DFT results

[HSE] Co1 Ge2 Ir1 in Pmn2_1, uniaxial strain ∥ [010]: -1% (remark: doubtful: it relaxed to a cell whose proportions differ from the given one's by over 8%): calculated band gap = 0.00 eV
[HSE] tetragonal γ-lithium aluminium oxide: calculated band gap = 6.55 eV
[HSE] Bi2 Cr1 S4 in C2/m: calculated band gap = 0.77 eV
[HSE] Ba1 In2 Te4 in Cccm: calculated band gap = 1.66 eV
[HSE] BaSr8Ca4 in I4/m, (100) surface, 14.8 Å film: calculated band gap = 0.00 eV
[HSE] YPO4·2H2O in C2/c: calculated band gap = 7.81 eV
[HSE] β-niobium(V) oxynitride: calculated band gap = 2.76 eV [expt.: NbON (P21/c): optical gap = 2.1 eV (at an unstated temperature, on a film)]
[HSE12s] Sn2Te in Cmcm: calculated band gap = 0.00 eV
[r²SCAN50] C18H14O2Se2 in P-1, (001)-plane biaxial strain: -1.5%: calculated band gap = 3.58 eV
[HSE] hexagonal close-packed xenon: calculated band gap = 7.40 eV [expt.: Xe (solid): band gap = 9.28 eV (ionization to conduction band bottom)]
[HISS] Al1 Ge2 Sb1 in I-42d, keeping the GaGe2Sb lattice: calculated band gap = 1.06 eV
[GW (G0W0@r²SCAN)] F6 Hg2 Pb1 in P321: calculated band gap = 3.73 eV
[HSE] C18H22N4O4 in P-1: calculated band gap = 3.20 eV
[r²SCAN+rVV10] Cs2RbSeF in P4/mmm: calculated band gap = 2.35 eV
[DD-RSH-CAM] lithium orthothiostannate (Li4SnS4) in I-42m: calculated band gap = 4.66 eV [expt.: Li4SnS4 (orthorhombic, Pnma): band gap = 3.54 eV]
[HSE] Cl6 K1 Pd1 Zn1 in C2: calculated band gap = 1.90 eV
[HSE] Ba2 Ir1 O4 in P2_1/c: calculated band gap = 2.31 eV [expt.: Ba2 Ir1 O4 (I4/mmm): band gap = 0.11 eV (film, 295 K, optical absorption edge)]
[r²SCAN+rVV10] Sb2 Se5 Sn2 in P-3m1: calculated band gap = 0.25 eV
[HSE] Al1 Rb3 Se3 in C2/m: calculated band gap = 3.26 eV
[ωB97X] Hg4 Mg2 S1 Se5 in Cm: calculated band gap = 5.36 eV
[HSE] Ag1 Pt2 Se4 in P2/m: calculated band gap = 0.69 eV
[r²SCAN+rVV10] Rb2CdThSe4 in P2/m: calculated band gap = 1.97 eV
[LDA] MnFeZrGe2 in I-4m2: calculated band gap = 0.00 eV
[HSE] Cs2 Np1 O2 Se2 in C2/m: calculated band gap = 1.66 eV